Formula & Symmetry & Case & Method & Remark & Result & measured \\
\hline
ordered Sn$_{0.3}$Ge$_{0.7}$ & R3m, rhombohedral & - & r2SCAN & - & unit-cell edge length a 4.201 Å; c lattice constant 52.04 Å; ρ$_{calc}$ 5.415 g/cm³; mean nearest-neighbour distance 2.546 Å & - \\
InAl7P6As2 & Cm & - & r2SCAN & - & unit-cell edge length a 25.83 Å; b-axis lattice constant 3.941 Å; c lattice constant 6.832 Å & - \\
chlorine & Cmce, orthorhombic & at 4 GPa & HSE06+D3 & - & unit-cell edge length a 5.854 Å; b-axis lattice constant 3.942 Å; c lattice constant 7.878 Å; ρ$_{calc}$ 2.590 g/cm³; mean nearest-neighbour distance 1.969 Å; min. Cl–1NN distance 1.969 Å & Cl (Cmce): a = 6.29, b = 4.5, c = 8.21 Å (diffraction, on the paper's own axes); Cl2 (solid, Cmce) at ambient pressure: density = 2030 kg/m³ (solid at low temperature) \\
BiSbSeTe2 & C2 & at 3 GPa & PBEsol & doubtful: the k-mesh, or the interpolation on it, may be too coarse & unit-cell edge length a 10.06 Å; b-axis lattice constant 7.632 Å; c lattice constant 7.517 Å; ρ$_{calc}$ 8.040 g/cm³; mean nearest-neighbour distance 2.850 Å; min. Te–1NN distance 2.919 Å & - \\
IrCuIn4 & P4/mmm & - & r2SCAN & - & unit-cell edge length a 4.481 Å; c lattice constant 6.316 Å; ρ$_{calc}$ 9.363 g/cm³; mean nearest-neighbour distance 2.740 Å & - \\
Sn2WMoS8 & P3m1 & - & r²SCAN+rVV10 & - & unit-cell edge length a 3.373 Å; c lattice constant 24.67 Å; ρ$_{calc}$ 5.286 g/cm³; mean nearest-neighbour distance 2.498 Å & - \\
Mg$_8$PdAu$_2$ & Immm, orthorhombic & Zn incorporated on the Mg sublattice (next to 2 Au, 8 Mg and 2 Pd), 1 in 32 & r2SCAN & - & unit-cell edge length a 4.469 Å; b-axis lattice constant 7.442 Å; c lattice constant 12.53 Å; average bond length at the dopant site (12 nearest neighbors) 2.910 Å; relative change in volume per atom -0.651 % & - \\
chalcopyrite copper gallium sulfide & - & Zr incorporated on the Cu sublattice, 1 in 8 & r2SCAN & - & unit-cell edge length a 5.389 Å; c lattice constant 10.65 Å; average bond length at the dopant site (4 nearest neighbors) 2.478 Å; relative change in volume per atom 3.975 % & - \\